DFT results

Ga₂YLaO₆ (R3, No. 146) by a learned potential, harmonic, on a structure that the potential relaxed and DFT didn't → ratio of the lowest phonon gap's upper edge to its lower (1 if there is no gap) by a learned potential 1.05, zero-point energy by a learned potential 63.0 meV per atom, vibrational entropy at 298 K by a learned potential 201 J/(mol K)
Ni₂Y₃Si₂ (Immm, No. 71) by r2SCAN+DMFT at 600 K with a fixed double counting → magnetic ions' share of the states at the poorer edge of the gap by DMFT, taken as 0 if there is no gap or a wide band sets it 0.00 %, electronic heat capacity coefficient by DMFT 11.13 mJ/(mol K²)
Ni₄Co₅Mn (Pmmm, No. 47) by PBEsol+DMFT → electronic heat capacity coefficient γ 136.2 mJ/(mol K²)
Ga₂Au₃Cu₃ (R32, No. 155) by r²SCAN → energy above hull 85 meV/atom, cohesive energy 3.50 eV/atom, states at Fermi level 0.25 per eV per atom, unenhanced Sommerfeld coefficient 4.72 mJ/(mol K²), density 12.76 g/cm³, formation energy with spin-orbit coupling -0.057 eV/atom
AuPd₁₄Nb (P4/mmm, No. 123) by r²SCAN → energy above hull 24 meV/atom, cohesive energy 4.36 eV/atom, states at Fermi level 0.85 per eV per atom, unenhanced Sommerfeld coefficient 32.2 mJ/(mol K²), density 12.16 g/cm³, formation energy with spin-orbit coupling -0.160 eV/atom
NiSi (P2₁3, No. 198), on the lattice of NiGe by PBEsol+DMFT → electronic heat capacity coefficient γ 1.548 mJ/(mol K²); vs experiment: unstrained NiSi (Pnma): Sommerfeld coefficient = 1.73 mJ/(mol K²)
Hg₂K₃ (Immm, No. 71) by r²SCAN → energy above hull 20 meV/atom, cohesive energy 0.89 eV/atom, states at Fermi level 0.62 per eV per atom, unenhanced Sommerfeld coefficient 7.30 mJ/(mol K²), density 4.11 g/cm³, formation energy with spin-orbit coupling -0.211 eV/atom
Ti₂I₅Br (Amm2, No. 38), +3% biaxial strain in the (001) plane, other dimensions held by PBEsol+DMFT → electronic heat capacity coefficient γ 57.736 mJ/(mol K²)
Al₁₆Ru₇Sc₆ (Fm3̄m, No. 225) by r²SCAN → energy above hull 11 meV/atom, cohesive energy 5.05 eV/atom, states at Fermi level 0.58 per eV per atom, unenhanced Sommerfeld coefficient 39.7 mJ/(mol K²), density 5.01 g/cm³
In₂Au₂Pd₃ (R3̄m, No. 166) by r²SCAN → energy above hull 67 meV/atom, cohesive energy 3.80 eV/atom, states at Fermi level 0.31 per eV per atom, unenhanced Sommerfeld coefficient 5.18 mJ/(mol K²), density 12.79 g/cm³, formation energy with spin-orbit coupling -0.382 eV/atom
Ti4N3O (Cmmm), on the lattice of Zr4N3O by PBEsol+DMFT → electronic heat capacity coefficient γ 13.224 mJ/(mol K²)
PtRh₂Y₄ (R3̄m, No. 166) by r²SCAN → energy above hull 39 meV/atom, cohesive energy 5.61 eV/atom, states at Fermi level 0.45 per eV per atom, unenhanced Sommerfeld coefficient 7.42 mJ/(mol K²), density 7.86 g/cm³, formation energy with spin-orbit coupling -0.885 eV/atom
MnCrSi₂ (P2₁, No. 4) by r²SCAN → energy above hull 42 meV/atom, cohesive energy 4.27 eV/atom, states at Fermi level 0.20 per eV per atom, unenhanced Sommerfeld coefficient 1.92 mJ/(mol K²), density 5.70 g/cm³
Mn₂LiRb₃Cl₉ (P3̄m1, No. 164) by r2SCAN+U+rVV10 → energy above hull 2 meV/atom, states at Fermi level 0.14 per eV per atom, unenhanced Sommerfeld coefficient 4.8 mJ/(mol K²), density 3.15 g/cm³
Al₄GaAg₈ (Amm2, No. 38) by r²SCAN → energy above hull 21 meV/atom, cohesive energy 3.12 eV/atom, states at Fermi level 0.26 per eV per atom, unenhanced Sommerfeld coefficient 8.1 mJ/(mol K²), density 7.96 g/cm³
GaInBa₂O₅ (Imma, No. 74) by r²SCAN → vibrational entropy (50 K) 22.5 J/(mol K), vibrational entropy (100 K) 74.7 J/(mol K), vibrational entropy (200 K) 168.3 J/(mol K), vibrational entropy (298 K) 239.4 J/(mol K), vibrational entropy (600 K) 380.7 J/(mol K), vibrational entropy (1000 K) 492.3 J/(mol K)
Ti4V2O9 (Cc) by r2SCAN+U → vibrational entropy (50 K) 6 J/(mol K), vibrational entropy (100 K) 40 J/(mol K), vibrational entropy (200 K) 144 J/(mol K), vibrational entropy (298 K) 244 J/(mol K), vibrational entropy (600 K) 470 J/(mol K), vibrational entropy (1000 K) 652 J/(mol K)
SnNi₂Sb (P6̄m2, No. 187) by PBEsol+DMFT → electronic heat capacity coefficient γ 5.984 mJ/(mol K²)
SnO2Se2Cl8 (C2/c) by r2SCAN+rVV10 → vibrational entropy (50 K) 81 J/(mol K), vibrational entropy (100 K) 186 J/(mol K), vibrational entropy (200 K) 343 J/(mol K), vibrational entropy (298 K) 452 J/(mol K), vibrational entropy (600 K) 664 J/(mol K), vibrational entropy (1000 K) 826 J/(mol K)
RuFeAl2 (Fm-3m), (110) surface, 6.2 Å film by PBEsol+DMFT → electronic heat capacity coefficient γ 55.28 mJ/(mol K²)
FeAg₂F₆ (C2/m, No. 12) by r²SCAN → energy above hull 26 meV/atom, cohesive energy 3.59 eV/atom, states at Fermi level 0.32 per eV per atom, unenhanced Sommerfeld coefficient 6.75 mJ/(mol K²), density 5.26 g/cm³
Ga₁₇Zn₁₁Ag (Cm, No. 8) by r²SCAN → energy above hull 104 meV/atom, cohesive energy 2.22 eV/atom, states at Fermi level 0.30 per eV per atom, unenhanced Sommerfeld coefficient 20.6 mJ/(mol K²), density 6.87 g/cm³
Nb2WTiO8 (Cmmm), (010) surface, 10.3 Å film by PBEsol+DMFT → electronic heat capacity coefficient γ 16.13 mJ/(mol K²)
Ca2MnFeO5 (Pnma) by r2SCAN+U → vibrational entropy (50 K) 8.1 J/(mol K), vibrational entropy (100 K) 39.6 J/(mol K), vibrational entropy (200 K) 114.3 J/(mol K), vibrational entropy (298 K) 179.1 J/(mol K), vibrational entropy (600 K) 316.8 J/(mol K), vibrational entropy (1000 K) 426.6 J/(mol K)
AuNbTa₂ (P4/mmm, No. 123) by PBEsol+DMFT → electronic heat capacity coefficient γ 8.096 mJ/(mol K²)
RhLaTeO₆ (P3̄1c, No. 163) by r²SCAN → vibrational entropy (50 K) 13.5 J/(mol K), vibrational entropy (100 K) 45.0 J/(mol K), vibrational entropy (200 K) 112.5 J/(mol K), vibrational entropy (298 K) 171.9 J/(mol K), vibrational entropy (600 K) 305.1 J/(mol K), vibrational entropy (1000 K) 414.0 J/(mol K)
Co5Al2In (I4/mmm) by PBEsol+DMFT → electronic heat capacity coefficient γ 110.56 mJ/(mol K²)
Bi₃Sr (Pm3̄m, No. 221) by r2SCAN+rVV10 → energy above hull 35 meV/atom, cohesive energy 2.91 eV/atom, states at Fermi level 0.42 per eV per atom, unenhanced Sommerfeld coefficient 3.96 mJ/(mol K²), density 9.38 g/cm³, formation energy with spin-orbit coupling -0.510 eV/atom; vs experiment: Sommerfeld coefficient = 10.24 mJ/(mol K²) (from the heat capacity, on a single crystal)
CoRh (P4/mmm, No. 123), (101) facet, 10.5 Å film by PBEsol+DMFT → electronic heat capacity coefficient γ 32.84 mJ/(mol K²)
W₂Te₃Se (Pm, No. 6) by r2SCAN+rVV10 → energy above hull 17 meV/atom, cohesive energy 4.72 eV/atom, states at Fermi level 0.17 per eV per atom, unenhanced Sommerfeld coefficient 2.40 mJ/(mol K²), density 9.00 g/cm³, formation energy with spin-orbit coupling -0.204 eV/atom
tetragonal MoGe₂, (100) facet, 6.6 Å film by PBEsol+DMFT → electronic heat capacity coefficient γ 7.602 mJ/(mol K²)
Nb₃SnSe₆Te₂ (P3m1, No. 156), at 4.5 GPa by PBEsol+DMFT → electronic heat capacity coefficient γ 22.96 mJ/(mol K²)